Compound & Symmetry & System & Method & Result & observed \\
\hline
Nb5 Ru6 Zn1 & #65 & - & r2SCAN & L* 81; a* -1; b* coordinate in CIELAB colour space -2; C* value in CIELAB color space 2 & - \\
CaAuCd & Pnma & - & r2SCAN & compression modulus 61 GPa & - \\
SrCaRhCu & Amm2 & - & r2SCAN & optical absorption per unit volume of a small spherical particle in water between 400 and 700 nm 22 μm²/μm³; optical absorption per unit volume of a small spherical particle in water between 700 and 1350 nm 6.8 μm²/μm³ & - \\
Mg1 Pt2 Ta1 & #123 & - & r2SCAN & 11 component of the elastic stiffness tensor in Voigt notation 348 GPa; 12 component of the elastic stiffness tensor in Voigt notation 80.4 GPa; 13 component of the elastic stiffness tensor in Voigt notation 126 GPa; 33 component of the elastic stiffness tensor in Voigt notation 249 GPa; 44 component of the elastic stiffness tensor in Voigt notation 118 GPa; 66 component of the elastic stiffness tensor in Voigt notation 65.9 GPa & - \\
Hg2 Mg1 S3 & #44 & - & PBEsol & lowest optical-branch frequency at the BZ center (negative for an imaginary mode) 28.16 cm^-1; isotropic average of the lattice thermal conductivity tensor at 300 K 1.596 W m-1 K-1; isotopically pure lattice thermal conductivity κ$_{pure}$ at 300 K, averaged over x, y and z 1.611 W m-1 K-1 & - \\
C5H4CuO4 & P41212 & - & r²SCAN+rVV10 & elastic shear modulus 13.3 GPa; E-modulus 32.4 GPa; Poisson coefficient 0.22; mass density 2.46 g/cc; inverse volume compressibility 18.9 GPa; universal anisotropic index 1.3 & - \\
B1 Cl3 & #176 & under 1 GPa pressure & r²SCAN+D3(BJ) & lowest optical-branch frequency at the BZ center (negative for an imaginary mode) 54.35 cm^-1 & - \\
B4 Ir1 Y1 & #65 & - & r2SCAN & elastic shear modulus 157 GPa; E-modulus 385 GPa; Poisson coefficient 0.23; mass density 8.75 g/cc; inverse volume compressibility 235 GPa; universal anisotropic index 0.67 & - \\
Ca1 Cd1 O6 Si2 & #123 & SL with (m, n) = (2, 2) & MACE-MPA-0 (machine-learned potential) & mean atomic volume 9.4 Å³ per atom & - \\
TaNiRhZn & I-4m2 & - & r2SCAN & mean atomic volume 13.7 Å³ per atom & - \\
Y6MgIn5 & Cmmm & - & r2SCAN & real part of the dielectric function at 633 nm -3.3; dielectric loss factor ε″ at 633 nm wavelength 25 & - \\
F3 N3 S3 & #148 & - & r²SCAN+rVV10 shifted to the HSE06 gap & index of refraction at 589 nm for light polarized perpendicular to the c-axis 1.87; refractive index at 589 nm for light polarized along c 1.73 & - \\
double perovskite NaPr$_2$IrO$_6$ & - & - & r2SCAN & maximum phonon frequency 682 cm^-1; first moment of the normalized phonon density of states 317 cm^-1; Debye temperature from the mean lattice vibrational frequency 608 K; largest phonon band gap 46 cm^-1; zero-point energy 59.0 meV/atom; specific heat at constant volume at 298 K 0.337 J g⁻¹ K⁻¹ & - \\
antiperovskite Sc$_3$InB & - & - & r2SCAN & mean atomic volume 20.5 Å³ per atom & volume 18.96 Å³/atom (diffraction) \\
Al2 Co3 & #123 & - & PBEsol & magnetic moment 0.40 μB/atom & - \\
Pd1 Pt4 Sb3 Sr2 & #115 & - & r2SCAN & real part of the dielectric function at 633 nm -0.67; dielectric loss factor ε″ at 633 nm wavelength 17 & - \\